ZnHgCd2S4 [R3m] | evGW0@r2SCAN | computed lowest direct bandgap 1.562 eV
ordered Mg0.2Cd0.8Se [I-4], (100) surface plane, 14.4 Å thick film | HISS | computed lowest direct bandgap 1.860 eV
ScOI [C2/m] | DD-r2SCANH | computed lowest direct bandgap 4.054 eV
C6H8As2 [P21/c], at 8 GPa | HSE06+D3(BJ) | computed lowest direct bandgap 1.444 eV | hole effective mass m_h* harmonically averaged over directions 0.355 m₀
C14H8S6 [P21/c] | HSE06+D3(BJ) (remark: doubtful: the cell isn't fully relaxed) | computed lowest direct bandgap 2.025 eV | hole effective mass m_h* harmonically averaged over directions 2.031 m₀
GaZn2PN4 [I-4], (100) surface plane, 8.9 Å thick film | HSEsol | computed lowest direct bandgap 1.816 eV
Mg2Cd5STe6 [Cm], -2% uniaxial strain along [010] | HSE06 | computed lowest direct bandgap 1.706 eV
Ga2Te5 [I4/m], uniaxial [001] strain of +2.4% | r2SCAN+D4 | computed lowest direct bandgap 1.316 eV; vs measured: Ga2Te5 (I4/m): smallest direct gap 1.36 eV (film, optical absorption corrected for scattering)